Compound & Symmetry & System & Theory & Atomic volume [Å³/atom] & measured \\
\hline
ZrSc2C2 & R-3m & - & r2SCAN & 16.3 & - \\
AuLi3Cl4 & R3m & - & LDA & 20.0 & - \\
SnPdTi & P63/mmc & - & HSE06 & 17.3 & - \\
CuNi & Pm-3m & - & HSE06 & 11.5 & - \\
AuCuY2 & Fm-3m & - & PBEsol & 21.3 & - \\
FeRb2P2O6 & C2/m & - & r²SCAN+U & 14.0 & - \\
Ni2Pt3Co3 & Fmmm & - & PBEsol & 12.4 & - \\
Zr27VTe26 & P-6m2 & - & r2SCAN & 24.2 & - \\
In3Ga3N3PAs2 & P1 & at 3 GPa & SevenNet-l3i5 (machine-learned potential) & 18.2 & - \\
D03 Mn3Si & - & - & RPBE & 11.5 & volume = 11.71 Å³/atom (diffraction) \\
LaAg2NaCl6 & R-3 & - & r²SCAN+rVV10 & 26.3 & - \\
Ag2HgGeSe4 & Pmn21 & +1% biaxial strain in the (001) plane & N12 & 26.7 & - \\